HfSi$_5$N$_8$ in I$\bar{4}$ by HSE06 → average volume per atom 10.4 Å3/atom
Si$_4$GeC$_3$ in P$\bar{4}$3m, -1.6% (001) biaxial strain by r2SCAN+D3(BJ) → average volume per atom 12.3 Å3/atom
Ag$_6$GeO$_4$(SO$_4$) in I4$_1$/amd by r2SCANh → average volume per atom 14.0 Å3/atom [experimental value: volume = 14.42 Å³/atom (diffraction)]
Sc$_2$InO in R$\bar{3}$m by HISS → average volume per atom 16.6 Å3/atom
ordered PbSe$_{1.5}$S$_{0.5}$ in R$\bar{3}$m by PET-OMat-S (machine-learned potential) → average volume per atom 29.2 Å3/atom
ordered ZrIn$_{0.8}$Ga$_{0.2}$ in P4/mmm by r²SCAN → average volume per atom 21.3 Å3/atom
Sc6PtZn3 in P21/m by r²SCAN → average volume per atom 19.4 Å3/atom
TaNb3Au2 in Amm2 by PET-OMAD-S (machine-learned potential) → average volume per atom 17.2 Å3/atom
BaPt5Si3 in Cmcm by r²SCAN → average volume per atom 17.8 Å3/atom
Sr2NI in R-3m by r²SCAN → average volume per atom 27.0 Å3/atom [experimental value: volume = 26.83 Å³/atom (diffraction)]
α-terbium metal by r²SCAN → average volume per atom 32.7 Å3/atom [experimental value: volume = 32.13 Å³/atom (diffraction)]
ordered BaMg$_{1.5}$Zn$_{0.5}$Ge$_2$ in P$\bar{4}$m2 by r²SCAN → average volume per atom 23.9 Å3/atom
Ge$_2$Si$_5$As in P$\bar{3}$m1 by r2SCAN+D4 → average volume per atom 21.3 Å3/atom
C$_{14}$H$_{14}$BrNO$_2$ in Cc by r2SCAN+rVV10 → average volume per atom 9.8 Å3/atom
Cs2RuF6 in Fm-3m by PBEsol → average volume per atom 20.1 Å3/atom
ordered In$_{0.125}$Ga$_{0.875}$As in R3m by PET-OMat-S+D3(BJ) (machine-learned potential) → average volume per atom 23.6 Å3/atom
PrAl2Si2 in P-3m1 by vdW-DF-cx → average volume per atom 21.0 Å3/atom
Ba$_2$GaTaO$_6$ in Fm$\bar{3}$m by PBEsol → average volume per atom 12.9 Å3/atom
FeCo$_2$Si$_3$ in Cmmm by r²SCAN → average volume per atom 10.4 Å3/atom
Sc$_6$S$_2$OSe$_6$ in Imm2, -3.6% (001) biaxial strain by PBEsol → average volume per atom 29.0 Å3/atom
Pd$_9$InSn$_2$ in P4/mmm by r²SCAN → average volume per atom 16.1 Å3/atom
PtCoNi$_{14}$ in Amm2 by EAM (force field) → average volume per atom 11.1 Å3/atom
BiSO$_3$F in P2$_1$/m by r²SCAN → average volume per atom 17.3 Å3/atom
Mo9O26 in P2/c by r2SCAN+U → average volume per atom 14.3 Å3/atom [experimental value: volume = 13.86 Å³/atom (diffraction)]
body-centered cubic palladium by r²SCAN → average volume per atom 15.0 Å3/atom [experimental value: Pd (Fm-3m): volume = 14.71 Å³/atom (diffraction)]
NaCuIn$_2$Se$_4$ in I$\bar{4}$ by r2SCAN+rVV10 → average volume per atom 26.9 Å3/atom
Al4SnGeTe2 in I-4, -1.2% uniaxial strain along [110] by HSE06 → average volume per atom 28.3 Å3/atom
Tl$_3$Bi$_2$Cl$_9$ in P321 by r2SCAN+rVV10 → average volume per atom 31.3 Å3/atom
Ge$_3$Se$_4$ in P2$_1$2$_1$2$_1$ by r2SCAN+rVV10 → average volume per atom 25.9 Å3/atom
diboron trisulfide-I by r2SCAN0 → average volume per atom 21.2 Å3/atom [experimental value: volume = 20.04 Å³/atom (diffraction)]
AuPd$_2$Sn$_2$Sb in R$\bar{3}$m by PET-OMAD-S (machine-learned potential) → average volume per atom 21.3 Å3/atom
Ba$_4$CuZn$_3$ in Pmm2 by r²SCAN → average volume per atom 34.1 Å3/atom